farringtonite (Mg3(PO4)2): theory against experiment

Thermal expansion at 300 K: calculated: DFT-r2SCAN 7.7 10⁻⁶/K | experiment: 7.97 10⁻⁶/K (farringtonite, Mg3(PO4)2-I, 293 K, high-temperature powder XRD)
Static dielectric constant: calculated: DFT-r2SCAN 5.24 | experiment: 5.9 (polycrystal, 96.51% dense, dielectric measurement at 1 MHz)
Heat capacity at 300 K: calculated: DFT-r2SCAN 211.9 J/(K mol Mg3(PO4)2) | experiment: 213.47 J/(mol K) (heat capacity, 298 K); 50.934 cal/(mol K) (heat capacity, 298 K); 213.1 J/(mol K) (heat capacity, 298 K, Shomate fit to the JANAF calorimetric table)